RbH (rock-salt, Fm-3m, Z = 4) | measured | unit-cell volume 221.7 Å³
HgSe (zincblende, F-43m, 8 atoms per cell, 293 K) | measured | unit-cell volume 225.3 Å³
NbSnNi2 (Fm-3m, Z = 4, experimental value quoted from Waki et al.) | measured | unit-cell volume 233.4 Å³
Al7FeCu2 (P4/mnc, Z = 4, diffraction) | measured | unit-cell volume 597 Å³
K (bcc, Im-3m, 2 atoms per cell) | measured | unit-cell volume 150.6 Å³
Nd3ReO7 (Cmcm, Z = 4, diffraction) | measured | unit-cell volume 614 Å³
LiI (NaCl structure, Fm-3m, 8 atoms per cell, 298 K) | measured | unit-cell volume 217.3 Å³
SrTiO3 (cubic perovskite, Pm-3m, Z = 1, single crystal, XRD) | measured | unit-cell volume 59.55 Å³
Ti (ω, P6/mmm, 3 atoms per cell) | measured | unit-cell volume 52.11 Å³
CdTeO3 (Pnma, 80 atoms per cell, 293 K, diffraction) | measured | unit-cell volume 1196 Å³
DyVO4 (I41/amd, Z = 4, diffraction) | measured | unit-cell volume 322.1 Å³
Al3P3H10C4NO13F (P-1, 70 atoms per cell, 293 K, diffraction) | measured | unit-cell volume 764.7 Å³
TbSb (Fm-3m, 8 atoms per cell, diffraction) | measured | unit-cell volume 234.9 Å³
NaMnAs (P4/nmm, Z = 2, neutron powder diffraction) | measured | unit-cell volume 125.2 Å³
Al3Zr (I4/mmm, Z = 4) | measured | unit-cell volume 276.4 Å³
H3C5BrO2 (Pna21, Z = 4, 173 K, diffraction) | measured | unit-cell volume 549.9 Å³